First-principles data

Calculations on In2SrO4 (Fd-3m) with HSE06 yield a high-frequency dielectric constant of 3.56, a lowest optical phonon frequency ω_opt(Γ) of 101 cm-1 and a highest zone-centre vibrational frequency including the LO shift of 606 cm-1.
Calculations on Fe8Si3O16 (P1) with r²SCAN+U yield a highest magnetic moment on any atom of 3.99 Bohr magnetons, a J_s of 0.08 T and a lowest energy among non-FM spin configurations, referenced to FM of -47 meV per magnetic atom.
With TASK, we obtain for antifluorite Na2Se (external pressure of 3 GPa) a hole conductivity effective mass (directional harmonic mean) of 1.192 m₀.
Calculations on ReMoSc (Imma) with r2SCAN yield a mass density of 10.28 g/cm^3, a cohesive energy (E_coh) of 5.93 eV/atom and a DOS at E_F of 0.58 per eV per atom.
Calculations on CsTl7(TeO3)4 (P1) with r²SCAN+rVV10 yield a cell volume per atom of 21 Å^3/atom.
With PBE, we obtain for B substituting for Si (site 2 of 3) in Sn2Si3C5 (R3m) (1 in 9) (remark: doubtful: it includes the strain energy of another functional's geometry) a substitution energy E_sub of 2.6 eV.
Calculations on GaMgF3 (R3m) with r2SCAN yield a Fröhlich coupling constant for electrons of 3.98, a large electron polaron binding energy of 175.6 meV, a Fröhlich α_h of 8.47, a mean LO-phonon energy E_LO of 42 meV, a high-frequency dielectric constant ε_∞ used in the polaron model of 3.08 and a total (electronic + ionic) dielectric constant used for polaron modeling of 27.4.
Calculations on HfLi4O3F2 (Immm) with HSE06 yield a theoretical lowest direct bandgap of 6.00 eV.
With PET-MAD-S 1.6 (machine-learned potential), we obtain for Pb8SSe3Te4 (C2/m) a bulk modulus of 44 GPa.
With r2SCAN, we obtain for WAgSbO6 (Ima2) a mass density of 6.21 g/cm^3, a signed distance to the hull of all other phases (positive above) of 30 meV atom⁻¹ and a cohesive energy (E_coh) of 5.02 eV/atom.
Calculations on OsSb2 (Pnnm) with PBE yield an average electron effective mass of 0.72 m₀.
Calculations on HgCuO2 (I41/a) with a study of an altermagnet's splitting in HSE06 (with r²SCAN's k-mesh correction) yield an average altermagnetic spin splitting (HSE06) of 0.090 eV.
With PET-OMat-S (machine-learned potential), we obtain for TaNbSi2 (Fm-3m) a cell volume per atom of 16 Å^3/atom.
With vdW-DF-cx, we obtain for LiNi2Sn (Fm-3m) a ΔH_f of -0.2 eV/atom.
With PBEsol, we obtain for α-GeTe (R3m) (-2.4% biaxial strain in the (0001) plane) a G_VRH of 34.66 GPa, an E_Hill of 83.16 GPa, a stiffness matrix element C11 of 107.4 GPa, a stiffness matrix element C12 of 19.55 GPa, a stiffness matrix element C13 of 29.82 GPa and a stiffness matrix element C33 of 56.28 GPa. In experiments on unstrained GeTe (R3m), the shear modulus is 23.4 GPa (ultrasonic pulse-echo time of flight). In experiments on unstrained GeTe (rhombohedral, R3m), the Young's modulus is 58.5 GPa (ceramic, 300 K, derived from ultrasonic sound velocities).
With r2SCAN, we obtain for Ca3BaSi2O8 (P-3m1) a mass density of 3.83 g/cm^3 and a cohesive energy (E_coh) of 6.13 eV/atom.
With vdW-DF-cx, we obtain for TiHf2Si3 (P-3m1) a ΔH_f of -0.6 eV/atom.
With HSE06, we obtain for K2MgC2O6 (R-3m) a cell volume per atom of 12 Å^3/atom.
Calculations on Zr2HfN3 (I4/mmm) with PBEsol yield a lowest optical phonon frequency at Γ (imaginary shown as negative) of 145.4 cm-1, a basal-plane ρ_e-ph at 300 K of 11.74 μΩ cm, a phonon-limited resistivity along the c axis at 300 K of 17.54 μΩ cm, a λ of 0.678 and a conduction-electron mean free path at 300 K of 5.937 nm.
Calculations on half-Heusler PtMgSb with PBEsol yield a density of states N(E) averaged over approximately E_F ± 0.2 eV of 0.413 states/eV per atom, a ⟨v_F⟩ of 8.052 10⁵ m/s, a G_VRH of 38.72 GPa, an E_Hill of 103.1 GPa, a stiffness matrix element C11 of 147.1 GPa and a stiffness matrix element C12 of 78.77 GPa.
With r²SCAN+rVV10, we obtain for NdSn4Sb4 (P-3m1) a mass density of 6.73 g/cm^3 and a DOS at E_F of 0.289 per eV per atom.
Calculations on W2CSi (Pmm2) with PBEsol yield a cell volume per atom of 13 Å^3/atom.
Calculations on Ce2LaCsBr10 (I4/mmm) with r²SCAN+U yield a shear modulus G of 14 GPa and a Young's modulus of 38 GPa.
With r²SCAN+rVV10, we obtain for 1T-VSeS a mass density of 4.70 g/cm^3, a signed distance to the hull of all other phases (positive above) of 38 meV atom⁻¹ and a cohesive energy (E_coh) of 4.52 eV/atom.